Calculated properties

1. HgCd2STe2 (C2): DFT-PBEsol lowest q = 0 optical phonon frequency ν_opt (minus sign if imaginary) 29.33 cm-1
2. BaPd2Zn2 (Fddd): DFT-r2SCAN orbital-resolved DOS at E_F for Ba 5d (eV⁻¹ per Ba atom) 0.60, orbital-resolved DOS at E_F for Pd 4d (eV⁻¹ per Pd atom) 0.13, orbital-resolved DOS at E_F for Zn 3d (eV⁻¹ per Zn atom) 0.006
3. Ni5Pt6Zn (Cmmm): DFT-r2SCAN computed band gap including spin-orbit coupling 0.00 eV
4. Rb2Li14Pb3O14 (Immm), chromium on the lithium site, Wyckoff position 8l (0, 0.35, 0.27): r2SCAN with HSE06 band edges (remark: further charges may be stable) spectral width of the emission at room temperature (h⁺ capture, initial q = +2) 0.64 eV
5. CsCd4P3 (P4/mmm), at 300 K: r2SCAN+rVV10 wavenumber below which modes carry 50% of the heat in a polycrystal with 100 nm grains 47 cm-1, wavenumber below which modes carry 90% of the heat in a polycrystal with 100 nm grains 172 cm-1
6. VMo4Si3(3 2 1) surface (I4/mcm): DFT-r2SCAN surface energy per unit area 2.59 J/m²
7. Mn3VO8 (Cmc21): r2SCAN+U mean Bader charge on manganese atoms 2.00 e, mean Bader charge on vanadium atoms 2.25 e, mean Bader charge on oxygen atoms -1.03 e
8. FrInTe2 (P63/mmc): PET-MAD-S 1.6 (machine-learned potential) ΔH_f -0.74 eV atom⁻¹
9. alpha-Cr2O3: r2SCANh computed smallest direct band-gap energy E_g,dir 4.05 eV; vs measured: Cr2O3 (corundum, R-3c): smallest direct gap = 3.2 eV (film, 300 K, UV-Vis-IR absorption)
10. InAlS3 (Cmc21), conduction electrons: r2SCAN + SOC S (900 K, doping 1e+18 cm⁻³) -649 uV/K, S (900 K, doping 1e+19 cm⁻³) -454 uV/K, S (900 K, doping 1e+20 cm⁻³) -276 uV/K, S (900 K, doping 1e+21 cm⁻³) -144 uV/K
11. Na2PtO2 (Immm): DFT-r2SCAN magnetic moment 0.00 μB per atom
12. interface between HfC and ZnTe(110): r2SCAN with HSE06 band edges (remark: this method failed a lab check: a barrier's change between two contacts on one III–V crystal; this method failed a lab check: a barrier's change between two nitrides or other such compounds on Si or Ge) n-type barrier height 0.359 eV, p-type barrier height 1.60 eV
13. BaLaAlTiO6 (P4/nmm), sodium at an interstitial site: r2SCAN, against HSE06's band edges donor level below the CBM 0.68 eV, depth ΔE of the deepest defect level from the closer of E_c and E_v 0.68 eV
14. Fe2SeS2 (P21/c): r2SCAN+rVV10 ΔH_f -0.42 eV atom⁻¹
15. ZrGe2O6(1 1 -1) surface (C2/c), O termination above Ge, from the bulk band edges: DFT-HSE06 valence band maximum below the vacuum level 9.45 eV
16. Ga3AlAs3Sb (R3m): PET-MAD-S 1.6 (machine-learned potential) ΔH_f -0.40 eV atom⁻¹
17. antifluorite K2PtCl6: DFT-HSE06 computed band gap 3.07 eV
18. NaLaTi2O6 (R3), neutral vacant titanium site (site 1 of 2), periodic cell with 40 atoms: DFT-PBEsol computed width of the largest electronic gap close to E_F 2.163 eV, computed energy gap between occupied and unoccupied states 0.000 eV
19. V3S4 (C2/m): DFT-r2SCAN optical dielectric constant (real part, 633 nm) 7.7, imaginary relative permittivity (2nk) at 633 nm 8.6
20. Cd6Te5S (I222): DFT-PBEsol ΔH_f -0.33 eV atom⁻¹
21. Rb4(O2)2Cl (P2/m): r2SCAN+rVV10 shifted to the HSE06 gap refractive index n_b at 589 nm 1.50, n (λ = 589 nm, E at 6° to c) 1.55, refractive index at 589 nm for light polarized almost perpendicular to the bc plane 1.63
22. Ag3SeF (R3): DFT-r2SCAN bulk/shear modulus ratio 4.00, compressional wave velocity 2.94 km/s, transverse elastic wave velocity v_t 1.27 km/s, mean sound velocity v_m 1.44 km/s, Debye temperature T_D 157 K, minimum lattice thermal conductivity 0.41 W/mK
23. cubic CsH(110)/tetragonal ZrO2(100): r2SCAN+rVV10 with HSE06 band edges valence-band offset (CsH minus ZrO2) 0.68 eV, conduction-band offset (CsH minus ZrO2) -1.79 eV
24. NaBaAgSnS4 (I-4): DFT-PBEsol average volume per atom 24.9 A^3/atom